Computed values

crystal & space group & functional & E$_{g}$ (r2SCAN+SOC) [eV] & measured \\
\hline
PaSbH$_{2}$ & #166 & r²SCAN+SOC & 0.34 & - \\
ZnSb$_{2}$O$_{6}$ & #162 & r²SCAN+SOC & 2.30 & ZnSb2O6 (P42/mnm): band gap = 3.31 eV (single crystal, 295 K, UV-vis absorption edge) \\
Sr$_{5}$SnS$_{6}$ & #12 & r²SCAN+SOC & 2.35 & - \\
Cs$_{2}$B$_{12}$I$_{12}$ & #148 & r²SCAN+SOC & 1.90 & - \\
BaMoO4Cl & C2/m & r²SCAN+SOC & 2.69 & - \\
Ag2(NH3)4SO4 & P-421c & r²SCAN+SOC & 3.15 & - \\
TlSbP$_{2}$Se$_{6}$ & #4 & r²SCAN+SOC & 1.60 & band gap = 1.68 eV (powder, diffuse reflectance) \\
LuAgTe$_{2}$ & #164 & r²SCAN+SOC & 0.63 & - \\
Na$_{2}$ZnPH & #11 & r²SCAN+SOC & 1.87 & - \\
LiSr2IO6 & C2/m & r²SCAN+SOC & 3.45 & - \\
In$_{2}$ZrS$_{3}$ & #11 & r²SCAN+SOC & 0.21 & - \\
RbCaVS4 & P21/m & r²SCAN+SOC & 1.61 & - \\
C11H8N2 & Cc & r²SCAN+SOC & 2.77 & - \\
CsO7P2Y & #14 & r²SCAN+SOC & 5.90 & - \\
BaCaCdSe$_{3}$ & #63 & r²SCAN+SOC & 2.25 & - \\
CeS$_{2}$I$_{2}$ & #2 & r²SCAN+SOC & 0.71 & - \\
Ba$_{2}$SrCaSe$_{4}$ & #10 & r²SCAN+SOC & 2.20 & - \\